r²SCAN predicts that alpha-Li2MnSnS4 (temp. 300 K) has a lattice thermal conductivity within one 100 nm grain (a) of 2.4 W/(m K), a lattice thermal conductivity within one 100 nm grain (b) of 2.8 W/(m K) and a lattice thermal conductivity within one 100 nm grain (c) of 3.8 W/(m K).

r²SCAN gives VPd5Au4 [P4/mmm] a net moment of 0.00 μB per atom.

r²SCAN predicts that Co4Ni5 [I4/mmm] has a volume of 10.6 Å³ per atom.

r2SCAN with HSE06 band edges predicts that V(S) in Al2CS [P-4m2] (remark: further charges may be stable) has a unpaired electrons (charge +2) of 0.00 and a unpaired electrons (charge +1) of 1.

r2SCAN+U gives Y2Co(SO4)2(TeO3)2 [P-1] a mean phonon frequency (Y) of 178 cm-1, a mean phonon frequency (Co) of 215 cm-1, a mean phonon frequency (Te) of 186 cm-1, a mean phonon frequency (S) of 686 cm-1 and a mean phonon frequency (O) of 476 cm-1.

r²SCAN gives Sn2OClF [Cmme] an electron mass (along b) of 0.32 m_e, an electron mass (along a) of 0.38 m_e and an electron mass (along c) of 0.41 m_e.

PET-OMat-S (machine-learned potential) gives Ca2RhAgN [P4/mmm] a bulk modulus of 73 GPa.

r2SCAN+rVV10 with HSE06 band edges predicts that N on Sb's site in wurtzite InSb [P63mc] (in the growth that favours it most) has a formation energy with Fermi level in mid gap of 2.32 eV.

r²SCAN predicts that Li3Sc3TcO8 [R-3m] has a hole mass (in the ab plane) of 2.6 m_e and a hole mass (along c) of 5.9 m_e.

When BeAl2O4 (Pnma) is measured, the thermal conductivity is 0.23 W/(cm K) (olivine, single crystal) and the thermal conductivity is 0.23 W/(cm K) (alexandrite, 300 K). r²SCAN gives olivine-type beryllium aluminate (temp. 300 K) a lattice thermal conductivity (a) of 20 W/(m K), a lattice thermal conductivity (b) of 30 W/(m K) and a lattice thermal conductivity (c) of 34 W/(m K).

In experiments on Gd2Zr2O7 (Fd-3m), the shear modulus is 92 GPa (ultrasonic pulse-echo), the Young's modulus is 205 GPa (powder), the Poisson's ratio is 0.274 (ultrasonic pulse-echo) and the bulk modulus is 174 GPa (ultrasonic pulse-echo). r²SCAN predicts that pyrochlore gadolinium zirconate has a shear modulus of 95.2 GPa, a Young's modulus of 242 GPa, a Poisson ratio of 0.27, a density of 6.85 g/cm³, a hydrostatic bulk modulus of 177 GPa and a universal anisotropy index of 0.01.

r2SCAN+rVV10 gives K2TlCeSe4 [P2/m] a sizes of spin moments (with spin-orbit coupling, Ce) of 0.73 μB and a net spin moment (with spin-orbit coupling) of 0.69 μB per formula unit.

r²SCAN predicts that LaYCo2Si4 [Pm] has a field gradient Vzz (La) of -2.63 ×10²¹ V/m², a field gradient's asymmetry (La) of 0.93, a quadrupole coupling size (La) of 13.1 MHz, a highest NQR line (La) of 2.55 MHz, a field gradient Vzz (Y) of 2.15 ×10²¹ V/m² and a field gradient's asymmetry (Y) of 0.32.

LDA predicts that Mg2H2O3 [P-3m1] has a volume of 8.0 Å³ per atom.

r2SCAN+rVV10 gives C11H13ClN2O2 [P21] an electrons per atom (filled shells, N 2p) of 3.7, a band centre from the valence band top (filled shells, N 2p) of -7.38 eV, an electrons per atom (filled shells, Cl 3p) of 5.7 and a band centre from the valence band top (filled shells, Cl 3p) of -1.88 eV.

r²SCAN predicts that TiNi9In2 [P4/mmm] has a plasma frequency of 2.94 eV, a rms Fermi velocity of 2.15 ×10⁵ m/s, a resistivity times mean free path of 16.1 ×10⁻¹⁶ Ω m², a lowest plasma frequency of 2.63 eV, a highest plasma frequency of 3.08 eV and a resistivity times mean free path along best axis of 14.9 ×10⁻¹⁶ Ω m².